Simulation summary

crystal  symmetry  system  functional  remark  result  measured
TaNbN2  P4/mmm  on the lattice of TaNbC2  DFT-PBE  doubtful  mean Fermi velocity 7.924 10⁵ m/s  -
Be7SiN6  Pmn21  -  DFT (r2SCAN)  -  static dielectric constant 13.2  -
terbium(III) hydroxide  P2/m  -  DFT (r2SCAN)  4f moments left out  net magnetic moment 0.00 μB per atom  Tb(OH)3 (P63/m): saturation moment per atom = 1.286 μB (single crystal, along c, saturation magnetization in fields up to 14 kG)
Ca2SnO4  Pbam  (010) surface, 9.7 Å film  DFT-PBEsol  -  mean distance to the nearest neighbour 2.126 Å; distance between the film's outermost nuclei 8.434 Å; shortest distance between two atoms 2.025 Å  -